DFT results

Ca2LaSn (P4/mmm) / r2SCAN / E_hull 94 meV atom⁻¹ / crystal binding energy relative to isolated atoms 3.32 eV/atom / N(EF) 0.54 per eV per atom / unenhanced Sommerfeld coefficient γ 5.08 mJ/(mol K²) / volumetric mass density 4.32 g/cm3 / energy of formation including the spin-orbit interaction -0.482 eV/atom
V3Fe4 (I4/mmm) / PBEsol+DMFT / Sommerfeld coefficient γ 102.90 mJ/(mol K²)
orthorhombic perovskite NaMgF3 / r2SCAN / 50 K vibrational entropy 5.5 J/(mol K) / 100 K vibrational entropy 26.0 J/(mol K) / 200 K vibrational entropy 73.5 J/(mol K) / 298 K vibrational entropy 112.0 J/(mol K) / 600 K vibrational entropy 191.5 J/(mol K) / 1000 K vibrational entropy 253.5 J/(mol K)
C6 Cs2 N9 Na1 (P6_3/m) / r2SCAN / 50 K vibrational entropy 79 J/(mol K) / 100 K vibrational entropy 191 J/(mol K) / 200 K vibrational entropy 347 J/(mol K) / 298 K vibrational entropy 461 J/(mol K) / 600 K vibrational entropy 697 J/(mol K) / 1000 K vibrational entropy 893 J/(mol K)
PuV4N4 (I4/m) / r2SCAN / E_hull 10 meV atom⁻¹ / crystal binding energy relative to isolated atoms 5.87 eV/atom / N(EF) 0.55 per eV per atom / unenhanced Sommerfeld coefficient γ 11.61 mJ/(mol K²) / volumetric mass density 8.67 g/cm3 / energy of formation including the spin-orbit interaction -1.303 eV/atom
Ti4NiIr (P4/mmm) / r2SCAN / E_hull 22 meV atom⁻¹ / crystal binding energy relative to isolated atoms 5.61 eV/atom / N(EF) 0.57 per eV per atom / unenhanced Sommerfeld coefficient γ 8.04 mJ/(mol K²) / volumetric mass density 8.23 g/cm3 / energy of formation including the spin-orbit interaction -0.518 eV/atom
Ta2MoPd (P4/mmm) / PBEsol+DMFT / Sommerfeld coefficient γ 7.620 mJ/(mol K²)
C1 Ir1 La2 Pt1 (P4/mmm) / r2SCAN / E_hull 75 meV atom⁻¹ / crystal binding energy relative to isolated atoms 6.43 eV/atom / N(EF) 0.39 per eV per atom / unenhanced Sommerfeld coefficient γ 4.65 mJ/(mol K²) / volumetric mass density 10.37 g/cm3 / energy of formation including the spin-orbit interaction -0.748 eV/atom
NbP (P-6m2) / r2SCAN / E_hull 11 meV atom⁻¹ / crystal binding energy relative to isolated atoms 6.01 eV/atom / N(EF) 0.19 per eV per atom / unenhanced Sommerfeld coefficient γ 0.90 mJ/(mol K²) / volumetric mass density 6.42 g/cm3; vs measured: NbP (I41md): Sommerfeld coefficient 0.15 mJ/(mol K²) (below 10 K, from the heat capacity, on a single crystal); NbP (tetragonal, I41md): density 6.5 g/cm³ (298 K)
BaCa4Cu2N4 (P4/ncc) / r2SCAN / 50 K vibrational entropy 24 J/(mol K) / 100 K vibrational entropy 82 J/(mol K) / 200 K vibrational entropy 196 J/(mol K) / 298 K vibrational entropy 284 J/(mol K) / 600 K vibrational entropy 459 J/(mol K) / 1000 K vibrational entropy 595 J/(mol K)
Al6 Ca1 Fe6 (Immm) / r2SCAN / E_hull 31 meV atom⁻¹ / crystal binding energy relative to isolated atoms 4.21 eV/atom / N(EF) 0.45 per eV per atom / unenhanced Sommerfeld coefficient γ 13.8 mJ/(mol K²) / volumetric mass density 4.83 g/cm3
Al4 Ga1 Pd2 (R-3m) / r2SCAN / E_hull 114 meV atom⁻¹ / crystal binding energy relative to isolated atoms 4.10 eV/atom / N(EF) 0.34 per eV per atom / unenhanced Sommerfeld coefficient γ 5.53 mJ/(mol K²) / volumetric mass density 5.28 g/cm3